Task: estimate the DFT-r2SCAN result for Sr2BiAlS5 (Cmc21).
Answer: hole–LO-phonon Fröhlich coupling α_h 2.85, polaronic binding energy of a hole 85 meV, polaronic hole mass 2.0 m_0 and average LO phonon energy 29 meV

Q: What does DFT-r2SCAN give for LaNiRhIn2 (P4/nmm)?
A: The CIELAB lightness is 80, the CIELAB a* is -3, the CIELAB b* is 7 and the C* is 8.

Task: estimate the r²SCAN+rVV10 result for C12H14FeN4O6 (P-1).
Answer: V/N 9 Å^3/atom
When C12H14FeN4O6 (P-1) is measured, the volume is 9.95 Å³/atom (298 K, diffraction).

Q: What does PET-OMat-S+D3(BJ) (machine-learned potential) give for LiZnP (F-43m)?
A: The isotropic average of the lattice thermal conductivity tensor at 300 K is 12.46 W/m-K and the mean phonon thermal conductivity κ_ph at 300 K, excluding phonon-isotope scattering is 12.87 W/m-K.

Q: What does PET-MAD, harmonic, on a structure that the potential relaxed and DFT didn't give for Zn2O(CN2) (Pmn2_1)?
A: The MLIP-predicted lowest ω_opt(Γ) (< 0 if imaginary) is 65 cm^-1, the highest zone-centre mode wavenumber from an ML force field neglecting LO/TO splitting is 2172 cm^-1, the lowest cell-doubling zone-boundary phonon frequency (MLIP, imaginary modes shown as negative) is 39 cm^-1, the imaginary soft-mode frequency from an ML potential (most negative value, 0 if none) is 0 cm^-1, the upper limit of the phonon spectrum predicted by an ML potential is 2252 cm^-1 and the average phonon frequency from a machine-learning interatomic potential is 480 cm^-1.

Task: estimate the DFT-r2SCAN result for Ti4Nb4Pt (Fmmm).
Answer: V/N 17 Å^3/atom

Task: estimate the r²SCAN+D3(BJ) result for GaSeI (C2/m).
Answer: lowest optical phonon frequency at Γ (imaginary shown as negative) 31.43 cm^-1

Q: What does DFT-HSE06 give for Mg4Mo3O12 (Pnma)?
A: The max abs(m) in Mo atomic spheres is 0.45 μB.

Q: What does DFT-r2SCAN give for SrAl4O7 (strontium dialuminate) (Pmn2_1)?
A: The nearest-neighbour Al–O distance is 1.73 Å and the nearest-neighbour Sr–O distance is 2.38 Å.

Q: What does r²SCAN+U+rVV10 give for K2TlCuBr5 (Cmc2_1)?
A: The E_above_hull is 38 meV atom⁻¹, the ρ is 4.58 g/cm3 and the E_form (SOC) is -1.192 eV/atom.

Q: What does DFT-r2SCAN give for LaO2 (P-1)?
A: The mean phonon frequency ⟨ω⟩ for La atoms is 138 cm^-1 and the mean phonon frequency ⟨ω⟩ for O atoms is 347 cm^-1.

Q: What does DFT-HSE06 give for Tl2MnGeCl6 (R-3)?
A: The calculated smallest direct gap is 3.69 eV and the calculated band gap in the presence of spin-orbit coupling is 3.53 eV.

Task: estimate the r²SCAN+rVV10 result for Y3Te2S2 (C2/m).
Answer: reflectance at 450 nm 26 %, reflectance at 550 nm 25 %, reflectance at 633 nm 18 % and reflectance at 650 nm 17 %

Task: estimate the DFT-r2SCAN result for Sr6Ca7 (R-3m) (remark: metallic, and in good metals electrons carry most of the heat).
Answer: Pugh's ratio B/G 1.68, longitudinal speed of sound 3.61 km/s, shear sound velocity 2.08 km/s, average sound speed v_avg 2.31 km/s, Debye temperature 186 K and theoretical minimum κ_L 0.32 W/m-K

Task: estimate the r²SCAN+rVV10 result for C2H4BrN3 (P21/c).
Answer: elastic stiffness constant C44 9.1 GPa, elastic stiffness constant C55 12.5 GPa, elastic stiffness constant C66 11.0 GPa, elastic stiffness constant C15 -8.7 GPa, elastic stiffness constant C25 -2.8 GPa and elastic stiffness constant C35 -8.7 GPa

Task: estimate the DFT-r2SCAN result for the (12-32) surface of CaY3Sc4Te8 (R-3m).
Answer: surface energy σ 0.6 J/m²

Q: What does DFT-r2SCAN give for MgTi2Pd3 (P4/mmm)?
A: The unscreened plasma frequency is 3.95 eV, the r.m.s. Fermi speed is 3.61 ×10⁵ m/s, the figure of merit ρ_0λ is 12.4 ×10⁻¹⁶ Ω m², the minimum plasma energy ħω_p is 3.92 eV, the highest plasma frequency ω_p in any direction is 4.01 eV and the ρλ product along the best axis is 11.9 ×10⁻¹⁶ Ω m².

Q: What does DFT-r2SCAN give for AgScSe2 (P212121)?
A: The Fröhlich effective mass for holes is 0.65 m_0 and the Fröhlich effective mass for electrons is 1.7 m_0.

Task: estimate the MACE-MPA-0 (machine-learned potential) result for the (010) surface of La6GeTe5 (C2/m) (20.2 Å slab).
Answer: surface energy σ 0.6 J/m²

Task: estimate the DFT-r2SCAN result for La2ScAg3 (P4/mmm).
Answer: Ag 4d electron count per atom (filled states) 9.7 and mean energy of the filled silver 4d states measured from the Fermi level -5.13 eV

Task: estimate the r²SCAN+U result for CaCuSi4O10 (P4/ncc).
Answer: E_above_hull 7 meV atom⁻¹ and ρ 3.08 g/cm3
In the lab, it shows a density of 3.06 g/cm³ (cuprorivaite).

Task: estimate the DFT-HSE06 result for the (010) surface of Hg2ZnTe3 (Cc) (terminated by HgTe over HgTe, from the bulk band edges).
Answer: surface IP 5.3 eV

Q: What does MEAM (force field) give for Mn3Co (Pm-3m)?
A: The lowest optical phonon frequency at Γ (imaginary shown as negative) is 148.8 cm^-1.

Task: estimate the r²SCAN+U result for K4FeO4 (P-1).
Answer: total magnetic moment per atom 0.0 μ_B/atom